First-principles data

2H-niobium disulphide (+2% uniaxial strain along [11-20]) was studied in r2SCAN+D3(BJ), where its lattice constant c equals 11.90 Å, its density equals 4.504 g/cm³, its mean distance to the nearest neighbour equals 2.466 Å, its shortest distance from S to its first shell of neighbours equals 2.466 Å, its longest distance from S to its first shell of neighbours equals 2.480 Å and its mean transverse strain equals -0.479 %. When unstrained NbS2 (2H, P63/mmc) is measured, a = 3.31, c = 11.89 Å (diffraction). When unstrained NbS2 (hexagonal, P63/mmc) is measured, the density is 4.41 g/cm³.
Within r2SCAN, rhombohedral Al₃CuIr₃ (R3m) (-1.2% biaxial strain in the (10-10) plane) is found to have a lattice constant c of 43.77 Å, a density of 12.33 g/cm³, a mean distance to the nearest neighbour of 2.566 Å, a shortest distance from Al to its first shell of neighbours of 2.525 Å, a longest distance from Al to its first shell of neighbours of 2.787 Å and a strain normal to the (10-10) plane of 0.824 %.
CO2 (P42/mnm) (at 0.5 GPa) was studied in HSE06+D3, where its lattice constant c equals 4.743 Å, its density equals 1.704 g/cm³, its mean distance to the nearest neighbour equals 1.162 Å, its shortest distance from O to its first shell of neighbours equals 1.162 Å, its longest distance from O to its first shell of neighbours equals 1.162 Å and its change in volume equals -5.680 %. As measured, CO2 (solid, Pa-3) at ambient pressure has a density of 1.56 g/cm³ (solid).
hexagonal ZnHgMgSe₃ (P6₃mc) (at 6 GPa) was studied in HSE06 (remark: doubtful: two programs disagree under PBEsol), where its lattice constant c equals 20.07 Å.
Within HSE06, tetragonal B₇N₄P₃ (I-4m2) (+2% uniaxial strain along [100]) is found to have a lattice constant c of 27.86 Å, a density of 3.269 g/cm³, a mean distance to the nearest neighbour of 1.724 Å, a shortest distance from B to its first shell of neighbours of 1.645 Å, a longest distance from B to its first shell of neighbours of 1.861 Å and a mean transverse strain of -0.278 %.
tetragonal Al₅PdY (P4/mmm) (-1% uniaxial strain along [100]) was studied in r2SCAN, where its lattice constant c equals 6.894 Å, its density equals 4.332 g/cm³, its mean distance to the nearest neighbour equals 2.668 Å, its shortest distance from Y to its first shell of neighbours equals 2.965 Å, its longest distance from Y to its first shell of neighbours equals 3.030 Å and its mean transverse strain equals 0.157 %.
Within r2SCAN, rhombohedral Sn₂Pb₃S₄Se (R3m) (+1.6% biaxial strain in the (0001) plane) (remark: doubtful: the cell's symmetry or starting geometry may have kept it from a lower structure) is found to have a lattice constant c of 50.76 Å.